Simulation summary

* rhombohedral Au₃SbS₃ (R3c), N at the S position (N_S), in the growth regime where the defect forms most readily: r2SCAN with HSE06 band edges ΔH_f (E_F = E_VBM + E_g/2) 3.22 eV
* cubic Ca₄P₂Se (Fd3̄m), hole-type charge carriers: HSE06 with spin–orbit coupling Seebeck coefficient (1e+18 cm⁻³ doping, 600 K) 848 uV/K, Seebeck coefficient (1e+19 cm⁻³ doping, 600 K) 649 uV/K, Seebeck coefficient (1e+20 cm⁻³ doping, 600 K) 450 uV/K, Seebeck coefficient (1e+21 cm⁻³ doping, 600 K) 250 uV/K
* tetragonal La₂Au₄InGa₃ (P4̄m2): r2SCAN color coordinate L* 80, CIELAB a* -1, b* value 12, metric chroma C*_ab 12
* tetragonal Ir₂MoGa (P4/mmm): r2SCAN iridium 5d occupation number per atom 8.0, normalized first moment of the occupied Ir 5d projected density of states about E_F -3.64 eV, molybdenum 4d occupation number per atom 5.1, normalized first moment of the occupied Mo 4d projected density of states about E_F -3.32 eV, gallium 4s occupation number per atom 1.0, normalized first moment of the occupied Ga 4s projected density of states about E_F -8.50 eV
* cristobalite-type BPO₄ (I4̄): MS2 volume 10 A^3/atom [lab value: volume 10.38 Å³/atom (diffraction)]
* orthorhombic Cd₄TeSe₃ (Pmm2), hole trapped by its own lattice distortion: r2SCAN+rVV10 (remark: no self-trapped carrier was found) stabilisation energy of the self-trapped state 0.00 eV
* cubic MnAl₃ (Pm3̄m), under 12 GPa pressure: MACE-MPA-0 (machine-learned potential) min. optical phonon freq. at Γ (imag. as negative) 185.3 cm⁻¹
* tetragonal MgMnGe (P4/nmm): r2SCAN one-dimensional r.m.s. amplitude of vibration of magnesium atoms at 0 K 0.062 angstrom, one-dimensional r.m.s. amplitude of vibration of manganese atoms at 0 K 0.044 angstrom, one-dimensional r.m.s. amplitude of vibration of germanium atoms at 0 K 0.042 angstrom